First-principles data

Crystal, Symmetry, Case, Theory, Remark, Result, measured
rhombohedral Sb2Se3, R-3m, "free-standing 2D crystal, 2 layers", SevenNet-l3i5+D3(BJ) (machine-learned potential), -, cleavage energy 0.45 J/m2, -
WMoS4, Cm, -, HSE06@PBE, -, theoretical smallest direct gap 2.076 eV, "WMoS4 (alloy, P63/mmc): smallest direct gap 1.92 eV (80 K, reflectance)"
trigonal YGaI, P-3m1, -, r2SCAN+rVV10, -, density 5.52 g/cm³; cohesive energy 4.17 eV/atom; states at Fermi level 0.209 per eV per atom, -
tetragonal W2Si3, I4/mmm, on the lattice of W2Al3, PBEsol, -, "density of states within about 0.2 eV of the Fermi level 0.625 states/eV per atom; Drude plasma energy (mean over directions) 4.922 eV; Drude plasma energy (in the basal plane) 4.709 eV; Drude plasma energy (along c) 5.322 eV; resistivity times mean free path, ρλ (mean over directions) 10.45 10⁻¹⁶ Ω m²; resistivity times mean free path, ρλ (in the basal plane) 10.74 10⁻¹⁶ Ω m²", -
orthorhombic CsRbPd2Te4, C2221, -, r2SCAN+rVV10, -, formation energy -0.70 eV/atom, -
Bi2ScSbTe6, -, sheet, PBEsol, doubtful, ionization potential 5.03 eV, -
"SiC: 4H-SiC with 2 C added, structure 8e007b", -, -, r2SCAN, -, energy from the start -0.24 eV, -
1T-SnS2, -, "+1.6% biaxial strain in the (0001) plane, other dimensions held", PET-OMAD-S+D3(BJ) (machine-learned potential), -, "energy relative to the unstrained cell 5.513 meV/atom; mean in-plane stress, positive in tension 2.531 GPa", -
zinc blende SnGe, -, -, r2SCAN, -, density of states within about 0.2 eV of the Fermi level 0.015 states/eV per atom, -
CrOF, I4/m, -, r2SCAN+rVV10, -, magnetic moment 1.00 μB/atom, -
B2 PdCu, Pm-3m, at 5 GPa, PBEsol, doubtful, density of states within about 0.2 eV of the Fermi level 0.679 states/eV per atom, -
tetragonal ZrOSe, P4/nmm, -, r2SCAN+D4, -, density 6.91 g/cm³; energy above competing phases 39 meV/atom, -
rhombohedral ScTiC2, R-3m, -, PBEsol, -, formation energy -0.56 eV/atom, -
tetragonal Sr3AlO4F, I4/mcm, -, an estimate of Ce³⁺'s light (PBEsol ΔSCF and a learned potential's force constants), -, estimated Stokes shift of Ce³⁺ 0.16 eV; estimated width of each of Ce³⁺'s two emission bands at 300 K 164 meV, -
LaSeCl, Pnma, -, r2SCAN+rVV10, -, volume 25.1 Å³/atom, -
tetragonal BGaP2, P-4m2, -, PBEsol, doubtful: the gap is so narrow that the bands may be inverted, hole mass (harmonic mean over directions) 0.237 m_e, -